[r2SCAN+SOC] SrGe2 in P-3m1 (remark: The undoped crystal's own electrons and holes change the coefficient by 10 μV/K or more up to 10²⁰ per cm³ at 300 K, up to 10²⁰ at 600 K and up to 10²⁰ at 900 K, and the second set's often at heavier doping and lower temperature too. Those values, of which some even have their sign reversed, hang on the overlap, and on giving electrons and holes the same relaxation time. r2SCAN can close a real gap. HSE06 gives these bands no gap): intrinsic Saa(300 K) = -23 μV/K, intrinsic Saa(600 K) = -39 μV/K, intrinsic Saa(900 K) = -52 μV/K, Sc (undoped, 300 K) = 7 μV/K, Sc (undoped, 600 K) = 14 μV/K, Sc (undoped, 900 K) = 21 μV/K
[rev-vdW-DF2] nevskite (bismuth monoselenide): heat of formation = -0.32 eV/atom; vs expt.: formation enthalpy -46.1 kJ/mol (298.15 K)
[DFT-r2SCAN] Ti(PO4)F in C2/c: fluorine 2p occupation number per atom = 5.5, barycentre of the filled part of the F 2p band referenced to the valence band edge Ev = -4.14 eV
[r2SCAN+rVV10] AgIn2SbTe2 in I-4m2: volume per atom = 33.9 Å3/atom
[DFT-r2SCAN] hexagonal K₃GdSi₂O₇ in P6₃/mcm: F_vib(50 K) = 69 meV atom⁻¹, F_vib(100 K) = 66 meV atom⁻¹, F_vib(200 K) = 53 meV atom⁻¹, F_vib(298 K) = 33 meV atom⁻¹, F_vib(600 K) = -65 meV atom⁻¹, F_vib(1000 K) = -249 meV atom⁻¹
[DFT-r2SCAN] rhombohedral SrPd₄CuSb₂ in R3̄m: volume per atom = 19.8 Å3/atom
[PET-MAD-S 1.6 (machine-learned potential)] tetragonal CaAgCuSi₂ in I4̄m2, pressurized to 6 GPa: wavenumber of the lowest-lying optical phonon at the Brillouin zone centre (negative if imaginary) = 114.5 cm-1
[AM05] tetragonal ordered Ge₀.₅Si₀.₅O₂ in P4̄2₁m: theoretical band gap Eg = 3.17 eV
[r2SCAN with HSE06 band edges] Ba2Si5N8 in Pmn21, La on Ba's site, site 2a at 0 0.12 0 (remark: further charges may be stable): number of unpaired electrons (q = +1) = 0.00, number of unpaired electrons (q = 0) = 1
[DFT-r2SCAN] tetragonal BaSr₂In₂ in P4/mbm: average Ba Bader charge = 1.02 e, average Sr Bader charge = 1.20 e, average In Bader charge = -1.71 e
[DFT-r2SCAN] hexagonal DyCuPb in P6₃mc: superconducting transition temperature for μ* = 0.10 without 4f moments = 0.00 K, superconducting transition temperature for μ* = 0.16 without 4f moments = 0.00 K
[DFT-r2SCAN] tetragonal TaRu₅Si₄ in P4/mmm: DOS at the Fermi level (SOC included) = 0.35 per eV per atom, spin-orbit-corrected cohesive energy E_coh = 6.28 eV/atom
[r2SCAN+rVV10] NiF₂ (100)/BeO (112̄0) interface: W_sep = 1.33 J m-2, shortest nearest-neighbor distance across the interface = 1.64 Å, interface dipole potential = 1.08 eV
[DFT-r2SCAN] monoclinic AgClF in C2/c: volume per atom = 20.1 Å3/atom
[DFT-r2SCAN] AgCu2F8 in P21/c: volume per atom = 12.4 Å3/atom
[DFT-r2SCAN] Ba4Pd2Ag5 in P2/m: energy width ΔE of the hyperbolic window = 0.00 eV, absorptive part ε2 of the interband dielectric function averaged from 800 to 2500 nm = 21
[a dielectric-dependent hybrid+SOC] KNb₀.₇₅Sb₀.₂₅O₃–PbTiO₃ heterointerface, pseudomorphic on PbTiO₃(001) (remark: this method failed a lab check: barrier for electrons): CBM of PbTiO₃ relative to KNb₀.₇₅Sb₀.₂₅O₃ = 0.486 eV
[r2SCAN+U] pyrochlore Y₂Mn₂O₇: heat of formation = -2.91 eV/atom
[DFT-r2SCAN] orthorhombic ordered CaGa₀.₅Al₀.₅ in Cmcm: energy width ΔE of the hyperbolic window = 0.00 eV, absorptive part ε2 of the interband dielectric function averaged from 800 to 2500 nm = 25
[r2SCAN+U] monoclinic Y₂CoTiO₆ in P2₁/c, at T = 600 K: median mean free path (MFP) of heat-conducting phonons = 17 nm, median vg of heat-carrying phonons = 3.5 km s⁻¹, median phonon lifetime (heat-carrying modes) = 3.6 ps
[DFT-r2SCAN] orthorhombic TiRhSi₂ in Pnma: imaginary part of the interband dielectric function at 3 eV = 18, imaginary part of the interband dielectric function at 5 eV = 11
[r2SCAN+SOC] hexagonal TmAuGe in P6₃mc, p-type carriers (remark: The undoped crystal's own electrons and holes change the coefficient by 10 μV/K or more up to 10²⁰ per cm³ at 300 K, up to 10²⁰ at 600 K and up to 10²⁰ at 900 K, and the second set's often at heavier doping and lower temperature too. Those values, of which some even have their sign reversed, hang on the overlap, and on giving electrons and holes the same relaxation time. r2SCAN can close a real gap): maximum power factor divided by relaxation time at 300 K = 2.0 ×10¹⁰ W/(m K² s), maximum power factor divided by relaxation time at 600 K = 7.8 ×10¹⁰ W/(m K² s), maximum power factor divided by relaxation time at 900 K = 16 ×10¹⁰ W/(m K² s)
[r2SCAN+rVV10] NaHoS₂ (101̄4)/InP (110) interface: W_sep = 0.642 J m-2, shortest nearest-neighbor distance across the interface = 2.70 Å, interface dipole potential = -0.967 eV
[r2SCAN+rVV10 shifted to the HSE06 gap] Cs2SrSnCl6 in Fm-3m: direct absorption onset at α = 10 μm⁻¹ = 4.63 eV, direct optical absorption coefficient α at λ = 589 nm = 0.00 per μm, ideal solar cell efficiency for a 0.5 μm thick absorber with direct absorption only = 0.0 %
[DFT-PBEsol] tetragonal TiNbAu in P4/nmm, +2.4% axial strain along [100] at fixed cross-section: wavenumber of the lowest-lying optical phonon at the Brillouin zone centre (negative if imaginary) = 80.06 cm-1
[DFT-r2SCAN] orthorhombic VWCr₃ in Cmcm: volume per atom = 13.1 Å3/atom
[DFT-r2SCAN] orthorhombic Cr₃Ir₅ in Amm2: chromium 3d occupation number per atom = 5.0, EF-referenced center of mass of the occupied Cr 3d partial DOS = -2.24 eV, iridium 5d occupation number per atom = 7.9, EF-referenced center of mass of the occupied Ir 5d partial DOS = -3.69 eV
[DFT-r2SCAN] AgGaS2 in Pna21: largest squared electromechanical coupling factor for thickness-shear vibration = 2.3 %, highest e31,f under substrate clamping = 0.32 C m⁻², maximum energy harvesting figure of merit = 1.3 GPa
[r2SCAN+rVV10] monoclinic Na₃Cr₂VTe₆ in C2/m: net magnetization = 0.67 Bohr magnetons per atom
[DFT-PBEsol] Co3Sn2S2 in R-3m: volume per atom = 15.0 Å3/atom; vs expt.: volume 15.54 Å³/atom (diffraction)
[DFT-r2SCAN] hexagonal Sm₃CoAlS₇ in P6₃: average Sm Bader charge = 1.98 e, average Co Bader charge = 0.94 e, average Al Bader charge = 2.36 e, average S Bader charge = -1.32 e
[DFT-r2SCAN] tetragonal BaSrCaZn in P4mm: Ca–Zn nearest-neighbor distance = 3.22 Å, Sr–Zn nearest-neighbor distance = 3.39 Å, distance between nearest barium atoms = 3.91 Å